DFT results

Ba3Ge2B6O16 (P-1) by DFT-HSE06 → calculated E_g^dir 6.40 eV
Pb4STe3 (C2/m), +0.75% uniaxial strain along [010] by DFT-r2SCAN → atomic volume 32.7 Å3/atom
Ca₂LaBiO₆ (R-3), sulfur substitutional on oxygen, dopant: S, 16.7% by HISS+SOC → calculated largest eigenvalue gap in the neighborhood of the Fermi level 3.146 eV, calculated energy gap between occupied and unoccupied states 3.146 eV
BaY2O4 (Cmcm), at 600 K by DFT-r2SCAN → frequency ω at which the normalized cumulative κ_L of 100 nm grains reaches 50% 81 1/cm, frequency ω at which the normalized cumulative κ_L of 100 nm grains reaches 90% 226 1/cm
CsVOF₃ (Pbam), T = 300 K by r2SCAN+U → median velocity of the phonons responsible for heat conduction 1.9 km/s
Y₂BiO₂ (I4/mmm), under uniaxial strain of +4.5% in the [100] direction, other dimensions fixed by mBEEF (remark: doubtful) → strain energy 14.72 meV atom⁻¹
NH₄N₅ (Pcca) by r2SCAN+rVV10 → elastic constant C11 50.6 GPa, elastic constant C12 19.9 GPa, elastic constant C13 30.8 GPa, elastic constant C22 19.7 GPa, elastic constant C23 11.9 GPa, elastic constant C33 70.1 GPa
FeSi-type MnSi by DFT-r2SCAN → total magnetic moment per atom 1.01 Bohr magnetons per atom [measured: saturation moment per atom 0.2 μB (B20, spontaneous moment per Mn; helimagnetic in zero field)]
CaPb₂PuO₆ (P2₁/c) by DFT-r2SCAN → conduction-band effective mass 10.00 m_e
scheelite-type ScVO₄ (I4₁/a) by DFT-r2SCAN → pressure coefficient dω/dp of the highest optical phonon 3.2 cm-1/GPa, mode gamma of the highest-energy phonon 0.65, min. Grüneisen γ (modes ≥ 50 cm-1) -0.62, bulk modulus (K) 172 GPa [measured: ScVO4 (zircon, I41/amd): bulk modulus 178 GPa (300 K, high-pressure powder XRD)]
Li₂MgSi (P-43m), CB electrons by HSE06 + spin-orbit coupling → largest ratio of power factor to scattering time at 300 K 10 ×10¹⁰ W/(m K² s), largest ratio of power factor to scattering time at 600 K 27 ×10¹⁰ W/(m K² s), largest ratio of power factor to scattering time at 900 K 48 ×10¹⁰ W/(m K² s)
Sc2TiNi2 (Immm) by DFT-r2SCAN → N_3d(E_F) of Sc in states/(eV·Sc atom) 0.89, N_3d(E_F) of Ti in states/(eV·Ti atom) 1.54, N_3d(E_F) of Ni in states/(eV·Ni atom) 0.36
Ag(OH)F (P2₁2₁2₁) by DFT-r2SCAN → conduction-band effective mass 0.78 m_e
ZnS₂O₇ (P-1), T = 300 K by DFT-r2SCAN → 3rd-order/2nd-order force ratio in percent for thermal displacements with classical statistics 12
ZnTiO₃ (P-1), (001)-plane biaxial strain: +2% by HSEsol → calculated band gap 4.89 eV [measured: unstrained ZnTiO3 (R-3): band gap 3.06 eV]
NdMgSi₂ (I4₁/amd) by DFT-r2SCAN → ⟨q_Bader⟩(Nd) 1.43 e, ⟨q_Bader⟩(Mg) 1.39 e, ⟨q_Bader⟩(Si) -1.41 e
InGaB₂Sb₄ (Amm2) by r2SCAN+SOC → atomic volume 24.6 Å3/atom
Nb10FeCo (I4/mmm) by DFT-PBEsol → atomic volume 16.2 Å3/atom
K₅NbO₄Cl₂ (Amm2) by DFT-r2SCAN → conduction-band effective mass 0.60 m_e
LaRh₃O₆ (C2/m), temperature: 300, mass of: La, mass: 227.0 by Boltzmann equation in r2SCAN, with La's mass set to 227 → coherence fraction κ_C/(κ_P + κ_C) at 300 K from r2SCAN BTE calculations with one element's mass modified 1.59 %, four-phonon contribution to the total scattering rate of heat-carrying phonons at 300 K with one element's mass modified (BTE, r2SCAN) 3.2 %, phonon MFP at 50% κ_L accumulation at 300 K from the r2SCAN BTE with the atomic mass of one element modified 29.0 nm, lattice thermal conductivity along the a axis at 300 K from the Boltzmann transport equation in r2SCAN with the atomic mass of one element changed 31.23 W m-1 K-1, κ_L along b at 300 K (r2SCAN, phonon BTE, modified mass for one element) 21.91 W m-1 K-1, c-axis lattice thermal conductivity at 300 K from the Boltzmann transport equation in r2SCAN with the atomic mass of one element altered 8.53 W m-1 K-1
Bi₈Ni₈O₂₃ (Pmc2₁) by r2SCAN+U → volumetric mass density 8.41 g/cm³, energy above the convex hull of competing phases 27 meV atom⁻¹
GeSb₂Te₄(0001)/Si(111) by r2SCAN+rVV10 with HSE06 band edges → valence band offset of GeSb₂Te₄ with respect to Si 0.555 eV
Fe2P-type CoNiP by DFT-r2SCAN → magnitude of e²qQ/h at the Ni site 9.98 MHz, highest-frequency Ni NQR line 5.38 MHz
Mg2Ga3CrS8 (R-3m) by DFT-r2SCAN → conduction-band effective mass 0.41 m_e
Cd₄BeTe₅ (I-4) by r2SCAN+rVV10 → volumetric mass density 5.74 g/cm³, energy above the convex hull of competing phases 11 meV atom⁻¹, cohesive energy of the solid 2.65 eV per atom
Bi₂ZnZrO₆ (Pc) by r2SCAN+rVV10 → volumetric mass density 8.17 g/cm³, energy above the convex hull of competing phases 50 meV atom⁻¹, cohesive energy of the solid 5.08 eV per atom
ScMgZr₂N (P4/mmm) by DFT-r2SCAN → K_0 120 GPa
BaTiO3 (Amm2), O vacancy, site 4e at 0.5 0.24 0.27 by DD-RSH-CAM (remark: further charges may be stable; By its imaginary polar vibration the perfect crystal would distort at 0 K, and these numbers are for the undistorted form) → photoluminescence linewidth at 300 K for recombination of a valence-band hole with the defect in charge state +1 0.85 eV
CaNiPH (P6₃mc) by MACE-MPA-0 (machine-learned potential) → formation enthalpy -0.69 eV per atom
vertical MoSeTe/WSeS heterostructure of monolayers by r2SCAN+rVV10 with HSE06 band edges → conduction band offset of MoSeTe with respect to WSeS 0.533 eV
PtAu₂F₈ (P-1) by r2SCAN+rVV10 → energy above the convex hull 46 meV atom⁻¹, cohesive energy of the solid 3.09 eV per atom, volumetric mass density 8.12 g/cm³, ΔE_f with SOC -1.218 eV per atom
K2MnF5 (C2/c) by DFT-HSE06 → calculated band gap 4.04 eV